Computed values

Hf6HgZn2C4Bi (No. 11) / r2SCAN meta-GGA / ρ_calc: 12.03 g/cc / signed distance to the hull of all other phases (positive above): 34 meV/atom / E_coh: 6.04 eV atom⁻¹ / electronic DOS g(EF): 0.28 per eV per atom
Ga2Al2SnO8 (No. 12), temperature: 300 / HSE06 hybrid DFT / κL along the highest-κL direction (BTE, HSE06, 300 K): 27.18 W/m-K / HSE06-BTE average κ_lat at 300 K with no isotope scattering: 18.60 W/m-K / four-phonon scattering rate normalized to the total rate for heat-carrying phonons at 300 K (BTE at the HSE06 level): 4.0 % / Λ at κ_cum/κL = 0.5 (HSE06 phonon BTE, 300 K): 61.2 nm / a-axis lattice thermal conductivity at 300 K (BTE, HSE06): 12.09 W/m-K / lattice thermal conductivity along the b axis at 300 K from the Boltzmann transport equation with HSE06: 27.18 W/m-K
C13H20O6S (No. 2) / HSE06 hybrid DFT / calculated band gap: 6.53 eV
Sr2Zn2Ga (No. 15) / r2SCAN meta-GGA / Zn quadrupolar coupling magnitude: 9.36 MHz / highest Zn NQR frequency: 2.58 MHz / electric field gradient (EFG) Vzz at gallium nuclei: -1.43 ×10²¹ V/m² / EFG asymmetry (Ga): 0.23 / Ga quadrupolar coupling magnitude: 5.92 MHz / highest Ga NQR frequency: 2.98 MHz
LiY2OsO6 (No. 14) / r2SCAN meta-GGA / electric field gradient (EFG) Vzz at lithium nuclei: -0.063 ×10²¹ V/m² / EFG asymmetry (Li): 0.90 / Li quadrupolar coupling magnitude: 0.061 MHz / highest Li NQR frequency: 0.035 MHz / electric field gradient (EFG) Vzz at yttrium nuclei: -8.11 ×10²¹ V/m² / EFG asymmetry (Y): 0.52
β-USi2 (No. 191) / r2SCAN meta-GGA (remark: doubtful: the cell isn't fully relaxed) / cell volume per atom: 18.1 Å³/atom; vs lab value: volume = 20.08 Å³/atom (diffraction)
Ca2C3 (No. 43) / r2SCAN meta-GGA (remark: elastically unstable) / ρ_calc: 2.40 g/cc
Na4PmTm3Te8 (No. 166) / HSE06 hybrid DFT (remark: 4f levels left out) / calculated band gap: 1.78 eV
Gd3ScO (No. 221), (001) in-plane biaxial strain of +2.4%, no out-of-plane cell relaxation / MACE-MPA-0 (machine-learned potential) (remark: not the ground state; without LO-TO splitting) / ω_max(Γ): 307 1/cm
SrLaAgSe2S (Cmcm), electrons / HSE06+SOC / thermopower at 300 K for a doping level of 1e+18 cm⁻³: -452 μV K⁻¹ / thermopower at 300 K for a doping level of 1e+19 cm⁻³: -258 μV K⁻¹ / thermopower at 300 K for a doping level of 1e+20 cm⁻³: -101 μV K⁻¹ / thermopower at 300 K for a doping level of 1e+21 cm⁻³: -29 μV K⁻¹
Ni2IrTe6 (No. 162) / r2SCAN+rVV10 / average partial charge on nickel by Bader partitioning: 0.07 e / average partial charge on iridium by Bader partitioning: -0.42 e / average partial charge on tellurium by Bader partitioning: 0.05 e
amorphous GePTeS (atomic ratio Ge:P:Te:S = 5:15:47:33) / r2SCAN+rVV10 (remark: a learned potential made the glass; the alloy has partly unmixed) / isochoric specific heat capacity from harmonic phonons at 500 K: 0.306 J/(g K) / isochoric specific heat capacity from harmonic phonons at 600 K: 0.309 J/(g K)
TiCu2Al (P2/m) / r2SCAN meta-GGA / lattice parameter a: 4.688 Å / cell length b: 2.607 Å / cell length c: 4.944 Å
ordered RbCd0.5Zn0.5F3 (No. 225) / vdW-DF-cx (remark: doubtful: it includes the strain energy of another functional's geometry) / formation energy: -2.66 eV atom⁻¹
InTiF6 (No. 2), for T = 300 K / r2SCAN+U / isochoric heat capacity Cv: 2.48 MJ/(m³ K)
In0.25Al0.75As0.3125Sb0.6875/Al0.875Ga0.125Sb on InAs(001) / HSE06+SOC / conduction band discontinuity ΔEc (positive if higher in Al0.875Ga0.125Sb): 0.029 eV / valence band discontinuity ΔEv (positive if higher in In0.25Al0.75As0.3125Sb0.6875): -0.106 eV / calculated band gap of In0.25Al0.75As0.3125Sb0.6875: 1.435 eV / calculated band gap of Al0.875Ga0.125Sb: 1.358 eV
RbLa2CuS4 (No. 63) / r2SCAN+rVV10 shifted to the HSE06 gap / calculated absorption onset energy minus bandgap: 1.06 eV / photon energy hν at the 10 per micron onset of direct absorption: 3.53 eV / linear absorption coefficient (direct transitions, 589 nm): 0.40 per μm / ideal PCE at 0.5 μm absorber thickness (direct transitions only): 10.1 %
V2CrZn (P4/mmm) / r2SCAN meta-GGA / Bader volume averaged over V sites: 11.4 Å3 / Bader volume averaged over Cr sites: 13.3 Å3 / Bader volume averaged over Zn sites: 15.6 Å3
Ag2GeS3 (Cmc21) / r2SCAN meta-GGA / root-mean-square displacement of Ag along one axis at 298 K: 0.208 Å / root-mean-square displacement of Ge along one axis at 298 K: 0.111 Å / root-mean-square displacement of S along one axis at 298 K: 0.143 Å
Zr3Co2Ge4 (C2/m) / r2SCAN meta-GGA / C46: 9.7 GPa
NiPtTeO6 (No. 102) / r2SCAN+U / average partial charge on nickel by Bader partitioning: 1.42 e / average partial charge on platinum by Bader partitioning: 1.73 e / average partial charge on tellurium by Bader partitioning: 3.36 e / average partial charge on oxygen by Bader partitioning: -1.09 e
L10 MnIr (No. 123), isolated In solute atom / r2SCAN meta-GGA (remark: it replaces Ir; with a chemical potential of -0.66 eV for the replaced atom) / heat of solution with respect to the pure elemental solute: 0.06 eV
Ca3Ni2Cu2Sb4 (No. 164) / r2SCAN meta-GGA / imaginary part of the interband dielectric function at 0.5 eV: 18 / imaginary part of the interband dielectric function at 0.75 eV: 13 / imaginary part of the interband dielectric function at 1 eV: 12 / imaginary part of the interband dielectric function at 1.25 eV: 14 / imaginary part of the interband dielectric function at 1.5 eV: 13 / imaginary part of the interband dielectric function at 2 eV: 6.2
Pd4P (No. 65) / r2SCAN meta-GGA / cell volume per atom: 15.0 Å³/atom